Computed values

Within r2SCAN-L, LaRu₂Zn₂C [P4/mmm] is found to have a D(E) averaged from about 0.4 eV below to about 0.4 eV above EF of 0.483 states/eV per atom.
Within HSEsol+SOC, TiCoSi [P31m] is found to have a D(E) averaged from about 0.4 eV below to about 0.4 eV above EF of 0.339 states/eV per atom.
platinum manganese (MnPt) [Pmma] was studied in PBEsol+SOC, where its D(E) averaged from about 0.4 eV below to about 0.4 eV above EF equals 0.670 states/eV per atom, its max. atomic spin moment ms equals 3.286 Bohr magnetons and its max. abs. orbital moment on a single atom equals 0.033 Bohr magnetons. When MnPt (P4/mmm) is measured, the ordered moment is 4.3 μB (powder, for Mn, 295 K, neutron diffraction).
Sc_Y in YPtCuGa₂ [P4/nmm] (on 1 of 6 sublattice sites) was studied in vdW-DF2, where its D(E) averaged from about 0.4 eV below to about 0.4 eV above EF equals 0.540 states/eV per atom.
Within BEEF-vdW, Ni_Cu (next to 4 Al and 8 Cu) in Cu₅Al₄ [I4/mmm] (on 1 of 15 sublattice sites) is found to have a D(E) averaged from about 0.4 eV below to about 0.4 eV above EF of 0.281 states/eV per atom.
Within LDA, neutral V_Pd in Ca₄PdAg [P4/mmm] (24-atom simulation cell) is found to have a D(E) averaged from about 0.4 eV below to about 0.4 eV above EF of 0.669 states/eV per atom.
Ta₂MoSi₂C₅ [P3m1] was studied in SCAN+rVV10, where its D(E) averaged from about 0.4 eV below to about 0.4 eV above EF equals 0.378 states/eV per atom.
Neutral Oᵢ in YSc₂GaN [P4/mmm] (30-atom simulation cell) was studied in rMS-RPBEl, where its D(E) averaged from about 0.4 eV below to about 0.4 eV above EF equals 0.423 states/eV per atom.
FeNi₉Zn₂ [P4/mmm] (biaxial ε∥ = -1%, (001) plane) was studied in r²SCAN, where its D(E) averaged from about 0.4 eV below to about 0.4 eV above EF equals 0.731 states/eV per atom, its near-EF spin polarization equals -49.71 % and its max. atomic spin moment ms equals 3.073 Bohr magnetons.
CoPt₃Al₂ [Cm] was studied in OFR2, where its D(E) averaged from about 0.4 eV below to about 0.4 eV above EF equals 0.587 states/eV per atom, its near-EF spin polarization equals -27.82 % and its max. atomic spin moment ms equals 1.166 Bohr magnetons.
Neutral V_Te in NiTeS₂ [R3̄m] (28-atom simulation cell) was studied in LDA, where its D(E) averaged from about 0.4 eV below to about 0.4 eV above EF equals 0.599 states/eV per atom.
La₂Ni₂Au [Cmmm] was studied in r²SCAN, where its D(E) averaged from about 0.4 eV below to about 0.4 eV above EF equals 0.746 states/eV per atom.
Ti_Si in Hf₅Si₃ [P6₃/mcm] (on 1 of 12 sublattice sites) was studied in HSE, where its D(E) averaged from about 0.4 eV below to about 0.4 eV above EF equals 0.424 states/eV per atom.
Within optB88-vdW, neutral V_Ge in TiNi₆Ge [P4/mmm] (32-atom simulation cell) is found to have a D(E) averaged from about 0.4 eV below to about 0.4 eV above EF of 0.844 states/eV per atom.
Mg substituting for Zn in Zr2CoZn [P4/mmm] (1 in 8) was studied in GGA-PBEsol, where its D(E) averaged from about 0.4 eV below to about 0.4 eV above EF equals 0.793 states/eV per atom, its total spin magnetic moment of the cell equals 0.001 Bohr magnetons and its max. atomic spin moment ms equals 0.926 Bohr magnetons.
Within HSE, Fe₃Ir₂PdNi₆ [Pmm2] (biaxial ε∥ = +1.2%, (001) plane) is found to have a D(E) averaged from about 0.4 eV below to about 0.4 eV above EF of 0.279 states/eV per atom, a near-EF spin polarization of 4.24 % and a max. atomic spin moment ms of 3.574 Bohr magnetons.
Within LDA, Si_Al in HfCu₂Al [P6₃/mmc] (on 1 of 8 sublattice sites) is found to have a D(E) averaged from about 0.4 eV below to about 0.4 eV above EF of 0.359 states/eV per atom.
NbMo₃Se₇Te [P3m1] was studied in LDA+SOC, where its D(E) averaged from about 0.4 eV below to about 0.4 eV above EF equals 0.274 states/eV per atom.
Within r²SCAN, Sc₂Cu₂S₅ [P4₂/m] is found to have a D(E) averaged from about 0.4 eV below to about 0.4 eV above EF of 0.295 states/eV per atom.
A neutral Ga vacancy in NbV2Ga2 [C2/m] (30-atom cell) was studied in r²SCAN, where its D(E) averaged from about 0.4 eV below to about 0.4 eV above EF equals 0.692 states/eV per atom.
Within r2SCAN+D3(BJ)-ATM, neutral Ga_Ge (5-fold site) in Ba₂AgGa₄Ge₃ [P4̄m2] (30-atom simulation cell) is found to have a D(E) averaged from about 0.4 eV below to about 0.4 eV above EF of 0.316 states/eV per atom.
Within optB88-vdW, Hf_La (site 2 of 5) in MgLa₁₂In₃ [P4/mmm] (with 4.17% hafnium) (remark: doubtful: the cells may differ in a second way, such as a distortion that only some of them made, so their differences needn't come from the stated change) is found to have a D(E) averaged from about 0.4 eV below to about 0.4 eV above EF of 1.289 states/eV per atom.
A neutral Rh-on-Cu antisite (4-fold site) in Rh3Cu3S8 [R-3m] (28-atom cell) was studied in HSE, where its D(E) averaged from about 0.4 eV below to about 0.4 eV above EF equals 0.376 states/eV per atom.
Within r²SCAN, Sr_Ba in NaBaNb₂O₆ [P4/mmm] (with 16.7% strontium) is found to have a D(E) averaged from about 0.4 eV below to about 0.4 eV above EF of 0.169 states/eV per atom.